{"compound": "BaAg2HfTeS2Se", "space_group": "P1", "method": "LDA", "remark": "doubtful: it includes the strain energy of another functional's geometry", "heat of formation [eV/atom]": -1.00}
{"compound": "spinel MgSc₂Se₄", "space_group": "Fd3̄m", "system": "electrons", "method": "HSE06 with spin–orbit coupling", "maximum PF/τ at 300 K [×10¹⁰ W/(m K² s)]": 6.2, "maximum PF/τ at 600 K [×10¹⁰ W/(m K² s)]": 22, "maximum PF/τ at 900 K [×10¹⁰ W/(m K² s)]": 40}
{"compound": "PbO₂", "space_group": "C2/m", "system": "+2% uniaxial strain along [010]", "method": "PET-OMat-S (machine-learned potential)", "remark": "without LO-TO splitting", "top zone-centre optical mode [cm⁻¹]": 571, "observed": "unstrained PbO2 (P42/mnm): highest zone-centre phonon 653 cm⁻¹ (Raman)"}
{"compound": "Sc₅MgAl₄", "space_group": "P4/mmm", "method": "r2SCAN", "ε2^inter(0.5 eV)": 21, "ε2^inter(0.75 eV)": 20, "ε2^inter(1 eV)": 21, "ε2^inter(1.25 eV)": 29, "ε2^inter(1.5 eV)": 35, "ε2^inter(2 eV)": 27}
{"compound": "Ge₂BiSbSe₆", "space_group": "Cm", "method": "LDA", "near-Fermi-level density of states (DOS, window half-width ≈ 0.2 eV) [states/eV per atom]": 0.325}
{"compound": "PtAu", "space_group": "Pm3̄m", "method": "EAM (force field)", "mean atomic volume [Å^3/atom]": 16.3}
{"compound": "amorphous 58.8HfO₂·38.1ZrO₂·3.1Sc₂O₃", "method": "r2SCAN+rVV10", "remark": "a learned potential made the glass", "gravimetric density [g cm⁻³]": 7.553, "Young's modulus of elasticity [GPa]": 142.731, "average cation coordination": 6.410, "average bond length d_avg [angstrom]": 2.112, "energy of formation [eV/atom]": -3.705}
{"compound": "Mn6Fe3CoNi2", "space_group": "Cm", "method": "PBEsol", "average distance from Ni to its 12 nearest neighbors [angstrom]": 2.435, "average distance from Co to its 12 nearest neighbors [angstrom]": 2.424}
{"compound": "Mo₂WN", "space_group": "P6₃/mmc", "method": "PET-OMat-S (machine-learned potential)", "mean atomic volume [Å^3/atom]": 13.3}
{"compound": "NiAg", "space_group": "Pmma", "system": "spins alternating (100) planes", "method": "PBEsol", "volumetric mass density [g cm⁻³]": 10.24, "mean NN distance [angstrom]": 2.597}
{"compound": "Au2Ag5", "space_group": "C2/m", "method": "EAM (force field)", "G_VRH [GPa]": 33.15, "Young's modulus (Voigt–Reuss–Hill average) [GPa]": 90.47, "VRH Poisson's ratio": 0.365, "longitudinal sound velocity vl (polycrystalline) [km/s]": 3.443, "shear sound speed (polycrystalline) [km/s]": 1.589, "θD from the mean sound velocity [K]": 207.8}
{"compound": "Sr2NbO4", "space_group": "I4/mmm", "method": "r2SCAN", "average Bader volume per Sr atom [Å^3]": 17.0, "average Bader volume per Nb atom [Å^3]": 9.7, "average Bader volume per O atom [Å^3]": 14.6}
{"compound": "Sc₂RuZn₄", "space_group": "P4/nmm", "method": "r2SCAN", "ρλ along the worst axis [×10⁻¹⁶ Ω m²]": 66.6}
{"compound": "orthorhombic TiSi(110)/hexagonal Mn₅Ge₃(101̄0)", "method": "r2SCAN+rVV10", "separation work [J/m2]": 2.64, "shortest nearest-neighbor distance across the interface [angstrom]": 2.40, "Φ(TiSi) − Φ(Mn₅Ge₃) [eV]": -0.75}
{"compound": "Ba3Pt2AuAs3", "space_group": "R32", "method": "r2SCAN", "heat of formation [eV/atom]": -1.13}
{"compound": "C₁₂H₁₄N₄O₆Zn", "space_group": "P1̄", "method": "r2SCAN+rVV10", "electron effective mass at 20° from the a axis [m_0]": 1.0, "conduction-band effective mass at 8° from [111] [m_0]": 2.8, "effective mass of electrons at an angle of 25° to the crystallographic b axis [m_0]": 4.9}
{"compound": "Ag₂GaAlTe₄", "space_group": "I4̄", "method": "r2SCAN+rVV10", "Ag-projected mean phonon frequency [cm⁻¹]": 80, "Ga-projected mean phonon frequency [cm⁻¹]": 161, "Al-projected mean phonon frequency [cm⁻¹]": 280, "Te-projected mean phonon frequency [cm⁻¹]": 111}
{"compound": "CaCu4Al6", "space_group": "P-6m2", "method": "r2SCAN", "electronic density of states at the Fermi level N(EF) [per eV per atom]": 0.27}
{"compound": "Ti2Rh8Zn3InGa2", "space_group": "I4/mmm", "method": "r2SCAN+rVV10", "near-Fermi-level density of states (DOS, window half-width ≈ 0.4 eV) [states/eV per atom]": 0.237}
{"compound": "cubic AlP(100)/tetragonal ZnSiAs₂(100), fit 3", "method": "r2SCAN+rVV10", "distance between the closest film and substrate atoms [angstrom]": 2.32, "interface dipole energy [eV]": 0.39}
{"compound": "Ag2SeO3", "space_group": "P21/c", "method": "DD-RSH-CAM with spin-orbit coupling", "calculated E_gap [eV]": 4.50, "observed": "band gap 3.72 eV (powder, diffuse reflectance)"}
{"compound": "Li₂Cd₃Br₈", "space_group": "C2/m", "method": "r2SCAN+rVV10", "mean atomic volume [Å^3/atom]": 27.4}
{"compound": "Sc₄ZnC₂Pb", "space_group": "P6̄m2", "method": "PBEsol", "lowest zone-centre optic mode frequency (negative when imaginary) [cm⁻¹]": 51.64}
{"compound": "La2Si2O7", "space_group": "C2/m", "system": "O vacancy, site 2c at 0 0 0.5, in the growth that favours it most", "method": "r2SCAN with HSE06 band edges", "remark": "further charges may be stable", "formation energy in the +2 charge state with the Fermi level at the valence band maximum [eV]": -6.90, "formation energy in the 0 charge state with the Fermi level at the valence band maximum [eV]": 1.70}